Computed values

CuGe2P3 (Cc, #9), positive charge carriers (holes) / r2SCAN + SOC (remark: The undoped crystal's own electrons and holes change the coefficient by 10 μV/K or more up to 10¹⁸ per cm³ at 300 K, up to 10¹⁹ at 600 K and up to 10²⁰ at 900 K, and the second set's often at heavier doping and lower temperature too. Those values, of which some even have their sign reversed, hang on the gap, and on giving electrons and holes the same relaxation time. r2SCAN usually makes a gap too narrow. HSE06 gives these bands a gap of 0.64 eV) / S at carrier concentration 1e+18 cm⁻³ and T = 900 K: -8 uV/K / S at carrier concentration 1e+19 cm⁻³ and T = 900 K: 66 uV/K / S at carrier concentration 1e+20 cm⁻³ and T = 900 K: 206 uV/K / S at carrier concentration 1e+21 cm⁻³ and T = 900 K: 89 uV/K
ZnTeO4 (Pnc2, #30) / r²SCAN / volume per atom: 11.0 Å³ per atom
Ni4Ru3Al (Pmmm), +1.5% biaxial strain in the (001) plane / PET-OMAD-S (machine-learned potential) / volume per atom: 12.0 Å³ per atom
In2Ga2S3Se (Cm, #8), +3% biaxial strain in the (100) plane, other dimensions held / HSE06+D3(BJ) / lowest zone-center optical phonon frequency (negative if imaginary): 54.08 1/cm
CdAl4P4S (Cm) / r²SCAN / volume per atom: 21.3 Å³ per atom
rock-salt VN / PBE+U (remark: in the listed cell's axes, as a mean over any domains of the calculated I4/mmm structure) / elastic modulus C11: 458 GPa / elastic modulus C12: 107 GPa / elastic modulus C13: 107 GPa / elastic modulus C33: 458 GPa / elastic modulus C44: 134 GPa / elastic modulus C66: 134 GPa [observed: VN (Fm-3m): C11 533 GPa (film, line-focus acoustic microscopy), C44 133 GPa (film, line-focus acoustic microscopy); VN (cubic, Fm-3m): C12 142 GPa (epitaxial single-crystal film on MgO(001), 2.6 um thick, SAW velocity directional variation)]
olivine-type Mg2GeSe4, Sb substitutional on Ge / r2SCAN with HSE06 band edges / zero-phonon energy for hole capture at a centre of charge 0: 1.46 eV / lattice relaxation energy for hole capture by the 0 charge state: 0.42 eV / mean energy of the phonons coupled to hole capture by a centre of charge 0: 23 meV / Huang–Rhys factor S (lower bound, hole capture, q = 0): 17.8 / classical energy barrier for hole capture by multiphonon emission at charge 0: 0.64 eV / Eem (radiative h⁺ capture, initial charge 0): 1.04 eV
CdAg5Al10 (Cm, #8), far pair / WC / DOS near EF (about ±0.4 eV): 0.343 states/eV per atom